Simulation summary

compound; space group; case; method; remark; result; experiment
monoclinic Nd3Si2O8Cl; No. 15; at a temperature of 300 K; DFT-r2SCAN; -; "cubic forces at classical thermal displacements percent of harmonic 14; four phonon percent of heat carrying phonons scattering 13; tunnelling percent of conductivity 23"; -
orthorhombic Li2InAsS4; No. 74; -; DFT-r2SCAN; -; "energy above hull 77 meV/atom; cohesive energy 3.37 eV/atom; density 3.77 g/cm³"; -
monoclinic K2(H6TeO6)(NO3)2·2H2O; No. 14; -; DFT-r2SCAN; -; "bulk over shear modulus 2.09; longitudinal sound speed 3.98 km/s; transverse sound speed 2.15 km/s; mean sound speed 2.40 km/s; Debye temperature 322 K; minimum lattice thermal conductivity 0.93 W/(m K)"; -
orthorhombic Cu2MnGeS4; No. 31; -; r2SCAN and PBEsol+U; -; highest polar longitudinal frequency 391 cm-1; -
orthorhombic Hf2AlSi2; No. 71; (121) slab; DFT-r2SCAN; -; work function 3.87 eV; -
monoclinic germanium(II) sulfide; No. 11; -; r2SCAN and r2SCAN+rVV10; -; "electronic permittivity 13.4; ionic permittivity 10.7; refractive index 3.66; birefringence 1.501; reflectance below the gap 0.326; electronic polarisability 8.29 Å³ per formula unit"; GeS (Pnma): electronic permittivity = 14.8 (along c), refractive index = 3.48 (at 589 nm)
amorphous Be0.8Ti0.2O1.2 on InGaAs2; -; -; DFT-r2SCAN; "a learned potential made the glass; this method failed its lab check"; "insulator density 2.652 g/cm³; insulator's optical permittivity 3.164"; -
InGeO3; P-31m; -; DD-r2SCANH; -; theoretical band gap 3.62 eV; -